{"formula": "ErH2 (Fm-3m, Z = 4)", "source": "experimental", "unit cell volume [Å³]": 134.5}